DFT results

| Crystal | Space group | System | measured | Theory | Remark | Result |
|---|---|---|---|---|---|---|
| MoV2Se4S2 | No. 156 | - | - | r2SCAN+rVV10 | - | effective density of states in the valence band at 300 K 2.1e+19 per cm³; spacing between the uppermost valence band and the next one of like spin 0.20 eV; energy distance to the opposite-spin VBM 0.05 eV |
| Al4La17Si9N33 | No. 216 | - | - | DFT (r2SCAN) | - | electron DOS effective mass 2.5 m₀; effective density of states at the conduction band edge at 300 K 9.6e+19 per cm³; ΔE to next CB 0.00 eV; hole effective mass 1.3 m₀; DOS effective mass m*_DOS (holes) 1.1 m₀; effective density of states in the valence band at 300 K 3e+19 per cm³ |
| NbI3 | No. 12 | - | - | hybrid DFT (HSE06) | - | high-frequency dielectric constant 6.29; index of refraction 2.51; optical birefringence 0.750; reflectance R (hν < E_g) 0.185; α_e 22.1 Å³ per formula unit |
| AlZn4Rh5 | No. 123 | - | - | DFT (r2SCAN) | - | CIE 1976 lightness 75; CIELAB red-green coordinate a* 0.00; CIELAB b* -1; C*_ab 1 |
| K2GeTe3 | P-1 | - | - | r2SCAN+rVV10 | - | EFG V_zz (Ge) 6.74 ×10²¹ V/m²; η of the EFG at Ge 0.81; abs(C_Q) for Ge 31.9 MHz; highest-frequency Ge NQR line 5.03 MHz |
| α-GaAgO2 | - | (0001)-plane biaxial strain: +2.25%, cell clamped out of plane | - | hybrid DFT (HSE06) | - | avg. NN distance r_NN 2.048 Å; shortest Ag–neighbor distance in the first coordination shell 2.110 Å; largest Ag–ligand distance in the first coordination shell 2.110 Å |
| 2H-WSe2 | No. 194 | - | highest zone-centre phonon 310 cm⁻¹ (resonant Raman scattering) | GFN1-xTB (tight binding) | doubtful: it relaxed to a cell whose proportions differ from the given one's by over 8%; without LO-TO splitting | ω_max(Γ) 311 1/cm |
| LaPd3Ga4 | P4/mmm | - | - | DFT (r2SCAN) | - | unscreened free-carrier plasma energy ħω_p 5.73 eV; smallest eigenvalue of the unscreened plasma frequency tensor 3.92 eV; lowest plasmon energy 13.22 eV; plasmonic FOM (−Re ε/Im ε) at 633 nm 0.91; solar-weighted absorptance of an optically thick sample 31 %; visible transmittance T_vis at a film thickness of 10 nm 33 % |
| La(111) on SrHfO3(001) (orthorhombic perovskite structure) | - | - | - | r2SCAN+rVV10 | this method failed a lab check: a work of adhesion's change between two substrates | work of separation 1.51 J/m2; work of adhesion W_ad (at most 2γ_metal) 1.51 J/m2; contact angle 40 ° |
| Sn2Ir3Ca | No. 191 | 193Ir Mössbauer spectroscopy | - | DFT (r2SCAN) | - | Ir Mössbauer isomer shift with respect to iridium metal -0.91 mm/s |
| GaMg2Lu3Ge2O12 | No. 142 | (001) surface | - | DFT (r2SCAN) | - | surface energy 1.56 J/m2 |
| NaTlBa2Br6 | R3 | - | - | r2SCAN+rVV10 | - | V/N 38.6 A^3/atom |
| AlNi4Ge | No. 26 | neutral vacant germanium site, 24 atoms per supercell | - | DFT (r2SCAN) | - | avg. 1NN radial relaxation around the defect (+ outward, − inward) -0.055 Å; maximum host-atom displacement 0.219 Å |
| CrBF6 | No. 160 | - | - | r2SCAN+U | - | V/N 13.8 A^3/atom |
| Cu2BaP4 | No. 70 | neutral vacant copper site, in the copper-rich limit | - | DFT (r2SCAN) | - | ΔE_f without atomic relaxation 0.80 eV; change in total magnetic moment 0.0 Bohr magnetons |
| MnPt3O8 | R-3m | - | - | r2SCAN+rVV10 | - | magnitude of the spin contribution to the manganese magnetic moment in the presence of SOC 2.64 Bohr magnetons |
| Cu6BaGe2S8 | No. 57 | gadolinium replacing copper, at (0.44, 0.59, 0.55) on a 8e lattice site | - | r2SCAN with HSE06 band edges | further charges may be stable; 4f levels left out | (2+/0) CTL above the VBM 1.12 eV; (2+/0) CTL below the CBM 0.97 eV; (0/2-) CTL above the VBM 1.74 eV; (0/2-) CTL below the CBM 0.35 eV |
| monoclinic WZnSr2O6 | - | iron replacing zinc | - | r2SCAN with HSE06 band edges | further charges may be stable; The perfect crystal gains by a distortion that a defect or a carrier set off in another calculation, so it is probably unstable at 0 K, and these numbers are for the undistorted form | zero-phonon line for hole capture in charge state 0 3.12 eV; relaxation energy for hole capture in charge state 0 0.70 eV; mean phonon energy ħω for hole capture at q = 0 84 meV; Huang–Rhys factor (lower bound) for hole capture in the 0 charge state 8.4; classical activation barrier to radiationless hole capture at a centre of charge 0 2.07 eV; emission maximum assuming radiative hole capture by a center of charge 0 2.41 eV |
| C8H12Br4 | No. 14 | - | - | r2SCAN+rVV10 | - | energy spacing of the two uppermost valence bands 0.00 eV |
| Al6Ag2NiCo3 | No. 107 | - | - | DFT (r2SCAN) | - | total magnetic moment per atom 0.20 Bohr magnetons per atom |
| Na3AsS3 | P213 | F on S's site, in the growth that favours it most | - | r2SCAN with HSE06 band edges | - | defect formation energy at mid-gap 1.34 eV |
| Ti3W2O12 | Pbcn | - | - | DFT (r2SCAN) | - | EFG V_zz (W) 5.06 ×10²¹ V/m²; η of the EFG at W 0.33 |
| Hg2SiGePAs3 | P1 | - | - | DFT (PBEsol) | - | Hill-averaged shear modulus G_H 32.05 GPa; VRH Young's modulus 82.95 GPa; Voigt-Reuss-Hill Poisson ratio ν_VRH 0.294; longitudinal sound velocity v_l (polycrystalline) 4.066 km s⁻¹; isotropic aggregate V_S 2.196 km s⁻¹; Θ_D (elastic) 254.2 K |
| NiCoMnSb | No. 216 | - | - | DFT (r2SCAN) | - | reflectance trough wavelength 460 nm; R at the reflectance dip 45 % |